Calculated properties

mBEEF run on PbSiO4 [I-4] finished: atomic volume = 18.2 Å^3/atom
EAM (force field) run on TiTaWMo [Pm] finished: atomic volume = 16.8 Å^3/atom
GGA-PBE run on MnGeP2 [I-42d] finished: atomic volume = 20.3 Å^3/atom
r2SCAN+rVV10 run on MgAtBr [C2/m] finished: atomic volume = 32.2 Å^3/atom
r2SCAN+rVV10 run on RbAg2CuSe2 [Pnnm] finished: atomic volume = 25.4 Å^3/atom
WC run on Cu2HgSiSe4 [I-42m] finished: atomic volume = 22.3 Å^3/atom
r²SCAN run on ZrNi3Ga2 [P-3m1] finished: atomic volume = 13.7 Å^3/atom
r²SCAN run on YMgInSn [Pmmm] finished: atomic volume = 24.2 Å^3/atom
PET-OMat-S (machine-learned potential) run on CaO2 [Pa-3] finished: atomic volume = 13.6 Å^3/atom
r²SCAN run on Ti6SiN4 [Cmcm] finished: atomic volume = 11.1 Å^3/atom
MACE-MPA-0 (machine-learned potential) run on SrRu2O6 [P63/mcm] finished: atomic volume = 14.7 Å^3/atom
GGA-PBEsol run on PdSnBi2 [Cmmm] finished: atomic volume = 26.7 Å^3/atom
HSE run on CuHg2AlTe4 [Pmn21] finished: atomic volume = 31.2 Å^3/atom
r2SCAN+rVV10 run on HfFeP [Pnma], no spin finished: atomic volume = 13.3 Å^3/atom
r²SCAN run on BaW6O12 [R-3] finished: atomic volume = 12.6 Å^3/atom
GGA-PBEsol run on Ir3AgCu4 [Cm] finished: atomic volume = 13.2 Å^3/atom
r2SCAN+rVV10 run on Rb3NaAu2As2 [Pm] finished: atomic volume = 29.9 Å^3/atom
MS-B86bl run on CaCdNH [P63mc] finished: atomic volume = 15.5 Å^3/atom
r²SCAN run on HfV3Ga2C2 [P3m1] finished: atomic volume = 12.9 Å^3/atom
r²SCAN run on GaSbO4 [Cmmm] finished: atomic volume = 10.8 Å^3/atom
mBEEF run on Mn2B [I4/mcm] finished: atomic volume = 8.4 Å^3/atom [expt.: volume 9.29 Å³/atom (diffraction)]
SOGGA run on Ca2Rh3Zn [R-3m], -1% uniaxial strain along [0001] finished: atomic volume = 17.1 Å^3/atom
r²SCAN run on YTa2Fe2 [I4/mmm] finished: atomic volume = 17.9 Å^3/atom
revTPSS run on PbB4O7 [Pmn21] finished: atomic volume = 8.6 Å^3/atom [expt.: volume 8.58 Å³/atom (293 K, diffraction)]